crystal; space group; system; experiment; theory; remark; result
Er₃CuGeS₇; P6₃, No. 173; at a temperature of 600 K; -; DFT-r2SCAN; -; "lattice thermal conductivity along the a axis within a single 100 nm grain 0.80 W/m-K; lattice thermal conductivity along the b axis within a single 100 nm grain 0.80 W/m-K; c-axis lattice thermal conductivity of a single 100 nm grain 0.91 W/m-K"
Co3Cu2AgIn2; R3m; -; -; r2SCAN+rVV10; -; magnetic moment per atom 0.63 μB/atom
AgPtRhO₄; Imma, No. 74; at a temperature of 300 K; -; DFT-r2SCAN; -; "phonon thermal conductivity along the a axis 6.9 W/m-K; lattice thermal conductivity κ_l in the b direction 6.8 W/m-K; κ_L,c 5.9 W/m-K"
K₂Sm₂IrO₇; R3̄c, No. 167; -; -; DFT-r2SCAN; without LO-TO splitting; highest Γ-point phonon frequency 708 cm-1
BaLa₃Mn₄O₁₂; Im3̄m, No. 229; -; -; r2SCAN+U; -; "reflectance trough wavelength 490 nm; dip reflectivity R_dip 4 %"
Al₃N₂As; Cmc2₁, No. 36; +0.75% biaxial strain parallel to (001); -; TM; -; calculated bandgap 1.86 eV
Sc₃NiAl₃Sn₂; P6̄2m, No. 189; -; -; DFT-r2SCAN; metallic, and in good metals electrons carry most of the heat; "Pugh's ductility index (B/G) 1.66; compressional wave velocity 5.67 km s⁻¹; transverse acoustic velocity 3.27 km s⁻¹; average speed of sound 3.63 km s⁻¹; Debye temperature θ_D 405 K; κ_L,min 0.95 W/m-K"
Y₁₁In₉Ga₄; Cmmm, No. 65; -; -; DFT-r2SCAN; -; "mean net atomic charge of Y from Bader analysis 1.43 e; mean net atomic charge of In from Bader analysis -1.10 e; mean net atomic charge of Ga from Bader analysis -1.43 e"
Cu₂MnHfS₄; Pmc2₁, No. 26; -; -; r2SCAN+rVV10; -; volume per atom 18.0 Å3/atom
KFePdF₆; P312, No. 149; -; -; DFT-HSE06; -; calculated bandgap 4.14 eV
CoPt₂; Cm, No. 8; -; -; DFT-r2SCAN; -; "n(Co 3d) per atom summed over filled states 7.6; Co 3d-band center vs. E_F (occupied states) -2.95 eV; n(Pt 5d) per atom summed over filled states 9.0; Pt 5d-band center vs. E_F (occupied states) -3.74 eV"
RhPb₂; Cmce, No. 64; -; RhPb2 (I4/mcm): volume = 21.64 Å³/atom (diffraction); DFT-r2SCAN; -; volume per atom 23.3 Å3/atom
Li2CdMnF6; R3; -; -; r2SCAN+U; -; "average QTAIM atomic volume of Li 2.9 Å3; average QTAIM atomic volume of Cd 14.3 Å3; average QTAIM atomic volume of Mn 10.4 Å3; average QTAIM atomic volume of F 13.8 Å3"
SrY₂Si₃O₁₀; P1̄, No. 2; P replacing Si (P_Si), 2i site at (0.38, 0.76, 0.63), under the growth conditions most favorable for the defect; -; r2SCAN with HSE06 band edges; further charges may be stable; "formation energy (charge +1, Fermi level at VBM) -3.39 eV; formation energy (charge -1, Fermi level at VBM) 7.08 eV"
Mn₃PtS₈; R3̄m, No. 166; -; -; r2SCAN+rVV10; -; splitting between the top valence band and the next same-spin band 0.00 eV
C10H18P2Sn; C2/c; -; -; r2SCAN+rVV10 shifted to the HSE06 gap; -; "index of refraction at 589 nm approximately perpendicular to the bc-plane 1.93; principal refractive index at 589 nm (axis inclined 9° to c) 2.09; refractive index along the b axis at 589 nm 2.17"
Mg₂GaSi; Amm2, No. 38; uniaxial strain ε = -1.5% along [100]; -; DFT-HSE06; -; softest optical mode frequency at q = 0 (negative if unstable) 128.1 cm-1
Cs₄B₉Se₉; P1̄, No. 2; -; -; r2SCAN+rVV10; -; "mean net atomic charge of Cs from Bader analysis 0.81 e; mean net atomic charge of B from Bader analysis 0.48 e; mean net atomic charge of Se from Bader analysis -0.84 e"
ZnO; -; Ga-Cl pair (Ga_Zn–Cl_O); -; DFT-r2SCAN; -; "ΔE relative to the closest pair (lowest found, q = +2, d = 3.23 Å) -0.42 eV; ΔE relative to the closest pair (lowest found, q = +2, d = 3.79 Å) -0.52 eV; ΔE relative to the closest pair (lowest found, q = +2, d = 4.57 Å) -0.57 eV"
Ti₂Sn; P6₃/mmc, No. 194; Hf replacing Ti (Hf_Ti) (14-fold site), site fraction 1/24; -; vdW-DF2; -; electronic DOS in a window of about ±0.4 eV centered on the Fermi energy 0.947 states/eV per atom
Sc₃Mn₃Al₇Si₅; P6₃/mmc, No. 194; -; -; DFT-r2SCAN; metallic, and in good metals electrons carry most of the heat; "Pugh's ductility index (B/G) 1.14; compressional wave velocity 8.32 km s⁻¹; transverse acoustic velocity 5.29 km s⁻¹; average speed of sound 5.82 km s⁻¹; Debye temperature θ_D 707 K; κ_L,min 1.8 W/m-K"
Zr₅Ru₄In; P4/mmm, No. 123; -; -; DFT-r2SCAN; -; "400–700 nm absorption cross section per volume of a sphere in water in the small-particle limit 11 μm²/μm³; 700–1350 nm absorption cross section per volume of a sphere in water in the small-particle limit 4.0 μm²/μm³"
Cu2Ni2TeO6; C2/m; -; -; DFT-HSE06; doubtful; calculated bandgap 0.99 eV
Ge(001)/NiGe(212) heterointerface with C atoms occupying Ge sites; -; 1.55×10¹⁴ cm⁻²; -; DFT-r2SCAN; "another sort of site lies lower; the contact is strongly strained; a lone dopant may differ; an idealized interface; this method failed its lab check"; "E_seg (from bulk Ge) -0.55 eV; interface segregation energy with respect to a bulk-like site in NiGe -0.89 eV; partitioning energy (bulk NiGe minus bulk Ge) 0.34 eV"
NaZr₂V₃O₁₂; R3̄c, No. 167; -; -; DFT-r2SCAN; -; "hole effective mass in the ab plane 1.9 m_0; c-axis hole effective mass 6.4 m_0"
Ba₂MgAg₄Al₃; P4̄m2, No. 115; -; -; DFT-r2SCAN; -; "absorptive part of the interband relative permittivity at 3 eV 5.5; absorptive part of the interband relative permittivity at 5 eV 4.5"
Tl2ZrBr6; -; (001) film, about 12 Å thick (on the ordered crystal's own axes), with Cl for the outermost Br; -; TM; -; calculated E_g (direct) 2.699 eV
RbKH2S2O6; P1; +3% uniaxial strain along [001]; -; DFT-r2SCAN; -; "strain-induced change in total energy 0.647 meV per atom; σ_uniaxial (tensile > 0) 0.714 GPa"
ordered Mg₀.₅Hg₀.₅Te; R3m, No. 160; -; -; r2SCAN+rVV10; -; "aa component of the lattice thermal conductivity tensor at 300 K (BTE with r2SCAN force constants) 1.75 W/m-K; κ_L along b at 300 K (r2SCAN, phonon BTE) 1.75 W/m-K; phonon thermal conductivity along the c axis at 300 K from r2SCAN Boltzmann transport calculations 1.05 W/m-K; mean free path above which phonons carry half of the heat at 300 K (Boltzmann transport, r²SCAN) 15.6 nm; average lattice thermal conductivity κ_L at 300 K without isotope scattering (Boltzmann transport equation, r2SCAN) 1.53 W/m-K; 4-phonon to total scattering rate ratio for heat-carrying modes (phonon BTE, r2SCAN, 300 K) 34.8 %"
KP₃O₈; P3̄, No. 147; -; -; DFT-r2SCAN; -; "n(K 3p) per atom summed over filled states 6.0; centre of gravity of the occupied K 3p states with respect to the top of the valence band -10.41 eV; n(P 3p) per atom summed over filled states 1.1; centre of gravity of the occupied P 3p states with respect to the top of the valence band -6.79 eV; n(O 2p) per atom summed over filled states 4.9; centre of gravity of the occupied O 2p states with respect to the top of the valence band -3.04 eV"
Sr₂LuWO₆; C2/m, No. 12; -; -; r2SCAN+U; -; magnetic moment per atom 0.00 μB/atom
MgHgSi2P4; I-4; -; -; DFT-r2SCAN; -; "highest linear electro-optical (Pockels) coefficient 4.00 pm/V; (n³r)_max 122 pm/V; maximum electro-optic figure of merit n³r/ε (ε along the field) 9.64 pm/V"